When Ba2YTaO6 (Fm-3m, 40 atoms per cell, laboratory powder X-ray diffraction) is measured, the volume of the unit cell is 597 Å³.
Researchers measured SrCl2 (Fm-3m, 12 atoms per cell, diffraction) and found that its volume of the unit cell is 339 Å³.
When Ba3ZnTa2O9 (hexagonal perovskite, P-3m1, 15 atoms per cell, ceramic, 298 K) is measured, the volume of the unit cell is 206 Å³.
When YbFe2O4 (R-3m, hexagonal axes, 21 atoms per cell, diffraction) is measured, the volume of the unit cell is 259 Å³.
Researchers measured NaNbO3 (cubic perovskite, Pm-3m, Z = 1) and found that its volume of the unit cell is 61 Å³.
When Li (R-3m, hexagonal axes, 9 atoms per cell, polycrystal, 20 K, neutron powder diffraction by Berliner et al.) is measured, the volume of the unit cell is 190 Å³.
Researchers measured SmH2 (fluorite, Fm-3m, Z = 4) and found that its volume of the unit cell is 155 Å³.
Researchers measured AgAsSe2 (R-3m, hexagonal axes, 12 atoms per cell, diffraction) and found that its volume of the unit cell is 270 Å³.
When PrH6C3O9 (P-1, 38 atoms per cell, 273 K, diffraction) is measured, the volume of the unit cell is 397 Å³.
When (Sr4Sc2O6)Fe2As2 (tetragonal, P4/nmm, Z = 1) is measured, the volume of the unit cell is 259 Å³.
Researchers measured B (tetragonal, P42/nnm, 50 atoms per cell) and found that its volume of the unit cell is 389 Å³.
Researchers measured Th (α, cF4, Fm-3m, 4 atoms per cell) and found that its volume of the unit cell is 131 Å³.
Researchers measured Yb4Cu2Sn5 (Pmmn, Z = 2, 293 K, diffraction) and found that its volume of the unit cell is 541 Å³.
Researchers measured YbVO4 (zircon, I41/amd, Z = 4) and found that its volume of the unit cell is 310 Å³.
When KFe3(SO4)2(OH)6 (jarosite, R-3m, hexagonal axes, 78 atoms per cell, natural) is measured, the volume of the unit cell is 798 Å³.
Researchers measured AuSeClO3 (P-1, 24 atoms per cell, diffraction) and found that its volume of the unit cell is 427 Å³.